KGd(CO3)2 (space group C2/c) was studied in an estimate of Ce³⁺'s light (PBEsol ΔSCF and a learned potential's force constants, scaled to measurement), where its estimated E_em (Ce³⁺, 5d→4f) equals 3.17 eV.